Simulation summary

[scattering in proportion to the density of states in r2SCAN] K2AuBi (space group Cmcm), temperature: 600, doping: 19: thermopower at n = 10¹⁹ cm⁻³ and T = 600 K with a scattering rate proportional to the density of states = -236 μV K⁻¹, S (p = 10¹⁹ cm⁻³, T = 600 K, 1/τ ∝ DOS) = 414 μV K⁻¹
[DFT (PBEsol)] trigonal ZrNb2C3 (space group P-3m1, no. 164), at the lattice parameters of TaNb2C3: basal-plane ρe-ph at 300 K = 17.68 μΩ·cm, c-axis ρe-ph at 300 K = 17.16 μΩ·cm, EPC constant λ = 0.567, electron MFP at 300 K = 6.262 nm
[HSEsol] CuPt-ordered In0.5Ga0.5As(11-20) surface, 8.3-Å-thick slab: theoretical direct band gap = 1.667 eV [expt.: In0.5Ga0.5As (alloy, F-43m): band gap 0.72 eV (polycrystal, 300 K, direct, n = 5e16 to 2.5e18 cm-3, photoconductivity)]
[PET-OMAD-S (machine-learned potential)] WVN2 (space group P-6m2): Hill-averaged shear modulus GH = 193.0 GPa, Hill-averaged Young's modulus = 486.3 GPa, stiffness matrix element C11 = 573.1 GPa, stiffness matrix element C12 = 190.8 GPa, stiffness matrix element C13 = 208.9 GPa, stiffness matrix element C33 = 685.1 GPa
[r2SCAN+rVV10] orthorhombic LuBiO3 (space group Pnma, no. 62): ρ_calc = 9.27 g/cm3, cohesive energy (E_coh) = 5.71 eV/atom
[rVV10] matlockite-type SrFBr(100) surface, 8.3-Å-thick slab: theoretical bandgap energy = 4.00 eV
[AM05] fluorite-type LuH2 (space group Fm-3m): theoretical bandgap energy = 0.00 eV [expt.: band gap 0 eV (a metal, no gap)]
[r2SCAN+U] cubic CsMnF6 (space group Pa-3, no. 205): theoretical bandgap energy = 0.62 eV
[r2SCAN meta-GGA] ThCr2Si2-type LaCo2P2 (space group I4/mmm) (remark: the magnetic order is undecided): total magnetic moment per atom = 0.00 Bohr magnetons per atom [expt.: saturation moment per atom 0.156 μB (tetragonal, magnetic measurement)]
[r2SCAN meta-GGA] YAu2 (space group I4/mmm): formation energy from the elements = -0.93 eV/atom [expt.: formation enthalpy -0.8768 eV/atom (high-temperature direct synthesis calorimetry)]
[r2SCAN meta-GGA] MgB4 (space group Pnma): formation energy from the elements = -0.17 eV/atom [expt.: formation enthalpy -105.1 kJ/mol (298 K)]
[r2SCAN+rVV10] monoclinic LiCr(CN2)2 (space group C2/c, no. 15): ρ_calc = 2.88 g/cm3, signed distance to the hull of all other phases (positive above) = -3 meV atom⁻¹, cohesive energy (E_coh) = 5.49 eV/atom
[evGW0] orthorhombic ZnGa2SiN4 (space group Pmn21, no. 31): theoretical bandgap energy = 4.67 eV
[DFT (PBE)] hexagonal SnMoS4 (space group P-6m2, no. 187), Nb_Mo, 1 out of 4: theoretical highest occupied to lowest unoccupied eigenvalue gap = 0.000 eV
[HSE06 hybrid DFT] trigonal CsCd4S4Br (space group P3m1, no. 156): theoretical direct band gap = 2.40 eV
[r2SCAN+U+rVV10] monoclinic RbMnTiO4 (space group C2/m, no. 12): formation energy from the elements = -2.58 eV/atom
[GLLB-SC] zinc-blende InP (space group F-43m, no. 216), biaxially strained by +1.5% in the (001) plane, cell otherwise fixed: theoretical direct band gap = 1.183 eV [expt.: unstrained InP (F-43m): band gap 1.42 eV (Varshni fit to 0 K)]
[DFT (PBEsol)] cubic B4AsN3 (space group P-43m, no. 215): compression modulus = 270 GPa
[r2SCAN+U] orthorhombic ZnGaCrO4 (space group Imma, no. 74): ρ_calc = 5.76 g/cm3, signed distance to the hull of all other phases (positive above) = 4 meV atom⁻¹
[r2SCAN+rVV10] CaNi4Sn2 (space group I4/mcm): volume per atom = 16.1 Å³ per atom
[r2SCAN+rVV10] monoclinic BaTi2O5 (space group C2/m, no. 12) (remark: without LO-TO splitting): maximum zone-center phonon frequency (no LO-TO splitting) = 889 1/cm [expt.: BaTi2O5 (C2): highest zone-centre phonon 881.5 cm⁻¹ (confocal Raman)]
[HSE06 hybrid DFT] orthorhombic CsSnBr3 (space group Cmc21, no. 36): theoretical bandgap energy = 4.02 eV
[MACE-MPA-0 (machine-learned potential)] InGaNAs (space group Pmm2) (remark: doubtful: it relaxed to a cell whose proportions differ from the given one's by over 8%): Hill-averaged shear modulus GH = 21.67 GPa, Hill-averaged Young's modulus = 59.31 GPa, νH = 0.369, empirically estimated Vickers hardness = 3.272 GPa, speed of sound (longitudinal, polycrystalline) = 4.175 km s⁻¹, isotropic aggregate VS = 1.904 km s⁻¹
[r2SCAN meta-GGA] cubic Ni3MoTe4 (space group P-43m, no. 215): volume per atom = 23.7 Å³ per atom